Simulation summary

* Ag2Sn (C2/c): SevenNet-l3i5 (machine-learned potential) formation energy 0.00 eV per atom
* Mg<sub>2</sub>La<sub>3</sub>Zn (Cmmm): DFT-PBEsol formation energy -0.15 eV per atom
* AuZn<sub>13</sub> (C2/m): DFT-r2SCAN formation energy 0.00 eV per atom
* zincblende CdS: r²SCAN+rVV10 formation energy -0.79 eV per atom [measured: formation enthalpy -147.6 kJ/mol, or -0.7651 eV/atom (powder, 298 K, oxide melt drop solution calorimetry)]
* PdPt<sub>14</sub>Ge (Cmmm): DFT-r2SCAN formation energy -0.06 eV per atom
* CuMnGeS<sub>4</sub> (Imma): DFT-r2SCAN formation energy -0.56 eV per atom
* ordered Hf<sub>3</sub>Zr<sub>0.5</sub>Ti<sub>0.5</sub>As (P4/mmm): DFT-r2SCAN formation energy 0.07 eV per atom
* Ba<sub>8</sub>As<sub>2</sub>Se<sub>5</sub> (I4/mmm): r²SCAN+rVV10 formation energy -1.94 eV per atom
* AlIn<sub>3</sub>N<sub>2</sub>PAs (Cm): PET-OMat-S (machine-learned potential) formation energy -0.12 eV per atom
* NbCrSi<sub>3</sub>C<sub>5</sub> (P3m1): SevenNet-l3i5 (machine-learned potential) formation energy 0.00 eV per atom
* HfRh3Si2 (C2/m): DFT-r2SCAN formation energy -0.93 eV per atom
* LiC10 (Cmmm): DFT-r2SCAN formation energy -0.01 eV per atom
* FeGa3 (P42/mnm): revTPSS formation energy -0.25 eV per atom [measured: formation enthalpy -99.2 kJ/mol (powder, 298 K, direct synthesis calorimetry)]
* Mg3VIr4 (P4/mmm): DFT-r2SCAN formation energy -0.43 eV per atom
* SnTe<sub>0.741</sub>Se<sub>1.259</sub> (P-3m1), disordered solid solution: r²SCAN+rVV10 formation energy -0.32 eV per atom
* Cu<sub>3</sub>NbO<sub>4</sub> (I-42m): RPA@r²SCAN formation energy -1.32 eV per atom